Simulation summary

Q: What does DFT-HSE06 give for Zr2S [P63/mmc] (-0.75% uniaxial strain along [0001]) (remark: without LO-TO splitting)?
A: The highest Γ-point phonon frequency is 335 cm-1.

Q: What does DFT-PBEsol give for Mg7S2Se3Te2 [No. 160] (+2% biaxial strain parallel to (0001)) (remark: without LO-TO splitting)?
A: The highest Γ-point phonon frequency is 374 cm-1.

Task: estimate the DFT-r2SCAN result for Na3B3O5(OH)2 [Pnma] (remark: without LO-TO splitting).
Answer: highest Γ-point phonon frequency 3396 cm-1

Task: estimate the DFT-r2SCAN result for Cd3BeS2Se2 [No. 160] (constrained to the BeZn3S2Se2 lattice) (remark: without LO-TO splitting).
Answer: highest Γ-point phonon frequency 694 cm-1

Q: What does DFT (LDA) give for half-Heusler RhTiSb [No. 216] (remark: without LO-TO splitting)?
A: The highest Γ-point phonon frequency is 239 cm-1.

Q: What does PBEsol+U give for cubic perovskite MoBaO3 (+2.4% biaxial strain parallel to (001)) (remark: without LO-TO splitting)?
A: The highest Γ-point phonon frequency is 597 cm-1.

Q: What does DFT-PBEsol give for Sc2C3N6 [No. 12] (remark: without LO-TO splitting)?
A: The highest Γ-point phonon frequency is 2081 cm-1.

Q: What does MACE-MPA-0 (machine-learned potential) give for PbBa3O4 [No. 65] (remark: without LO-TO splitting)?
A: The highest Γ-point phonon frequency is 357 cm-1.

Task: estimate the DFT-r2SCAN result for Ge3SeTe2 [No. 156] (+2.4% biaxial strain parallel to (0001)) (remark: without LO-TO splitting).
Answer: highest Γ-point phonon frequency 182 cm-1

Q: What does DFT-r2SCAN give for CsGa3Se2O6F6 [No. 186] (remark: without LO-TO splitting)?
A: The highest Γ-point phonon frequency is 886 cm-1.

Q: What does DFT-PBEsol give for paratellurite (TeO2) (under uniaxial strain of +2.4% in the [100] direction) (remark: without LO-TO splitting)?
A: The highest Γ-point phonon frequency is 722 cm-1.
Experiment gives unstrained TeO2 (alpha-TeO2 tetragonal, P41212) a highest zone-centre phonon of 784 cm⁻¹ (single crystal, polarized Raman).

Q: What does DFT-r2SCAN give for L21 AlTiZr2 (remark: doubtful; without LO-TO splitting)?
A: The highest Γ-point phonon frequency is 276 cm-1.

Task: estimate the r2SCAN+rVV10 result for GaBeAsTe [No. 31] (remark: without LO-TO splitting).
Answer: highest Γ-point phonon frequency 505 cm-1

Q: What does MACE-MPA-0 (machine-learned potential) give for Ag4SiGeTe6 [No. 8] (remark: without LO-TO splitting)?
A: The highest Γ-point phonon frequency is 314 cm-1.

Q: What does PET-OMat-S (machine-learned potential) give for CN [No. 58] (-4.5% biaxial strain parallel to (010)) (remark: without LO-TO splitting)?
A: The highest Γ-point phonon frequency is 1452 cm-1.
In the lab, unstrained CN (Pbca) shows a highest zone-centre phonon of 2340 cm⁻¹ (20 K, Raman spectroscopy).

Q: What does DFT-PBEsol give for Bi2MgSr2 [No. 36] (remark: without LO-TO splitting)?
A: The highest Γ-point phonon frequency is 233 cm-1.

Q: What does DFT-r2SCAN give for NbCoB2 [Pnma] (remark: without LO-TO splitting)?
A: The highest Γ-point phonon frequency is 758 cm-1.

Q: What does DFT-r2SCAN give for CaZnSiO4·H2O [No. 9] (remark: without LO-TO splitting)?
A: The highest Γ-point phonon frequency is 3307 cm-1.

Q: What does DFT-HSE06 give for PtLaCa [No. 63] (remark: without LO-TO splitting)?
A: The highest Γ-point phonon frequency is 173 cm-1.

Q: What does DFT-PBEsol give for RhV2C [No. 194] (remark: without LO-TO splitting)?
A: The highest Γ-point phonon frequency is 730 cm-1.

Task: estimate the DFT-r2SCAN result for TiLi2N2 [No. 164] (under uniaxial strain of +1.2% in the [1-100] direction) (remark: without LO-TO splitting).
Answer: highest Γ-point phonon frequency 693 cm-1

Q: What does DFT-PBEsol give for AuCs4Br3 [No. 65] (remark: without LO-TO splitting)?
A: The highest Γ-point phonon frequency is 81 cm-1.

Task: estimate the r2SCAN+rVV10 result for In3CuP2Te2 [No. 115] (remark: without LO-TO splitting).
Answer: highest Γ-point phonon frequency 314 cm-1

Task: estimate the DFT-r2SCAN result for Bi2S3O12 [No. 15] (remark: has imaginary modes; without LO-TO splitting).
Answer: highest Γ-point phonon frequency 1221 cm-1